PET-OMAD-S (machine-learned potential) run on PtS (P42/mmc), +3% uniaxial strain along [001], other dimensions held finished: energy difference ΔE with respect to the unstrained lattice = 13.27 meV/atom, uniaxial stress (+ tensile, − compressive) = 7.430 GPa
r2SCAN run on Ba2HfTiO6 (Fm-3m) finished: volume per atom = 14 Å^3/atom
phonons alone in r2SCAN, at 300 K run on cubic Bi2Pd (Fm-3m) finished: r2SCAN electron mean free path at 300 K = 14.1 nm
PBEsol, harmonic run on RbCuS (Cmcm), element: Cu finished: lowest ω_opt(Γ) (PBEsol, negative if imaginary) = 45 cm⁻¹, PBEsol maximum zone-center phonon frequency without the nonanalytic term = 426 cm⁻¹, lowest phonon frequency at cell-doubling q-points (PBEsol, negative if imaginary) = -16 cm⁻¹, PBEsol minimum phonon frequency ω_min (negative if imaginary, otherwise set to 0) = -16 cm⁻¹, PBEsol highest phonon frequency ω_max = 434 cm⁻¹
PET-MAD-S 1.6 (machine-learned potential) run on cubic scandium nitride, +2.4% uniaxial strain along [110] finished: volume per atom = 11 Å^3/atom; vs expt.: unstrained ScN (Fm-3m): volume 10.94 Å³/atom (diffraction)
AMSET without the carriers' screening of phonons (r2SCAN's bands fitted to HSE06's, with spin-orbit coupling) run on trigonal CoLiS2 (P-3m1), temperature: 300, bands: hse06, carriers: holes, doping: 19 finished: AMSET-predicted Seebeck coefficient α at n_h = 10¹⁹ cm⁻³ and T = 300 K = 413 uV/K
HSE06 run on ramsayite (Ti2Na2Si2O9) finished: volume per atom = 11 Å^3/atom; vs expt.: volume 11.01 Å³/atom (diffraction)
r2SCAN run on monoclinic metaarsenic acid (HAsO3) (Cm) finished: theoretical direct band gap = 3.51 eV
PBEsol+DMFT at 600 K, paramagnetic run on monoclinic AlMnLa2O6 (P2_1/c), double counting: following, kelvin: 600 finished: theoretical energy gap of the paramagnetic state from dynamical mean-field theory = 1.0 eV, DMFT long-time local moment along one axis in the paramagnetic state, maximum over sites = 3.9 μB, maximum root-mean-square z component of the instantaneous local moment in DMFT = 3.95 μB
r2SCAN+U run on tetragonal MoV2O6 (P4_2/mnm) finished: crystal density = 5.22 g/cm³, E_hull (compound itself excluded from the hull) = 5 meV/atom, electronic DOS g(E_F) = 0.17 per eV per atom
PET-OMat-S (machine-learned potential) run on tetragonal MgNaGe (P4/nmm) (remark: without LO-TO splitting) finished: highest Γ-point phonon frequency = 270 cm⁻¹
r2SCAN run on rhombohedral Al2GeVO6 (R-3) finished: crystal density = 4.88 g/cm³, E_hull (compound itself excluded from the hull) = 120 meV/atom, cohesive energy = 5.89 eV per atom
PET-OMAD, quasi-harmonic to first order, on a structure that the potential relaxed and DFT didn't run on orthorhombic Sn3Sr2Na (Cmcm) finished: direction-averaged linear CTE at 300 K (MLIP) = 22.5 ppm/K, thermodynamic Grüneisen parameter at 300 K computed with a machine-learned interatomic potential = 1.55, MLIP-predicted isochoric thermal pressure coefficient at 300 K = 1.92 MPa/K, linear thermal expansion coefficient along the a axis at 300 K from a machine-learning potential = 41.5 ppm/K, linear thermal expansion coefficient along the b axis at 300 K from a machine-learned potential = 15.1 ppm/K, α_c (300 K, MLIP) = 10.8 ppm/K
PET-OMat-S (machine-learned potential) run on cubic TiHfSi (F-43m) (remark: doubtful: the cell is unstable against strain in DFT) finished: elastic tensor component C11 = 55.22 GPa, elastic tensor component C12 = 93.09 GPa, elastic tensor component C44 = -30.70 GPa
r2SCAN+rVV10 run on TlNi2S2 (I4/mmm) finished: volume per atom = 18 Å^3/atom; vs expt.: volume 18.36 Å³/atom (diffraction)
at 0 K, the Pockels tensor run on trigonal Pb2K2Si2O7 (P-3m1) finished: largest component of the clamped Pockels tensor = 0.00 pm/V, maximum clamped n³r/ε (ε along the applied field) = 0.00 pm/V, clamped n³r along the optimal direction = 0.0 pm/V
PBEsol run on rhombohedral copper chromium disulfide (CuCrS2) (R-3m), -2% uniaxial strain along [0001] finished: theoretical bandgap energy = 0.7 eV; vs expt.: CuCrS2 (R3m): band gap 0.83 eV (nanostructure, UV-vis-NIR absorption)
r2SCAN run on tetragonal GaZr2 (I4/mcm) finished: volume per atom = 20 Å^3/atom; vs expt.: volume 20.39 Å³/atom (diffraction)
r2SCAN run on trigonal AuCd2YSe4 (P-3m1) finished: static dielectric constant κ = 10
r2SCAN run on hexagonal LuLiC (P-62m) finished: crystal density = 8.58 g/cm³, cohesive energy = 4.71 eV per atom, electronic DOS g(E_F) = 0.003 per eV per atom
r2SCAN+rVV10 run on BaMnAsF (P4/nmm) finished: E_form = -2.2 eV per atom
r2SCAN run on cubic InHgLi2 (Fm-3m) finished: volume per atom = 18 Å^3/atom
r2SCAN+rVV10 run on monoclinic phosphorus pentoxide (P2O5) (Cm) finished: compression modulus = 62 GPa; vs expt.: P2O5 (amorphous): bulk modulus 24.8 GPa (293 K)
HSE06 run on half-Heusler NiTiSi, at 15 GPa finished: theoretical bandgap energy = 1.2 eV
PW91 run on α-boron finished: theoretical bandgap energy = 1.4 eV; vs expt.: B (phase not stated): band gap 1.6 eV
PBE run on Cs2AgTaS4 (Fddd) finished: crystal density = 4.10 g/cm³, E_hull (compound itself excluded from the hull) = -44 meV/atom, cohesive energy = 4.15 eV per atom
PBEsol run on α-zirconium, at 3 GPa finished: volume change = -2.904 %
PBEsol run on tetragonal CdPd (P4/mmm) finished: wavenumber of the lowest-lying optical phonon at the Brillouin zone centre (negative if imaginary) = 150.3 cm⁻¹
r2SCAN run on orthorhombic HfTlLiTe3 (Cmcm) (remark: without LO-TO splitting) finished: highest Γ-point phonon frequency = 391 cm⁻¹
HSE06 run on alpha-lithium amide (I-4) finished: theoretical bandgap energy = 4.9 eV
r2SCAN run on Yb4MgRh6Sb6 (Im-3m) (remark: the magnetic order is undecided) finished: magnetization M = 0.1 μB/atom
PBEsol+D3(BJ) run on zinc blende magnesium sulfide finished: volume per atom = 22 Å^3/atom; vs expt.: MgS (Fm-3m): volume 17.61 Å³/atom (diffraction)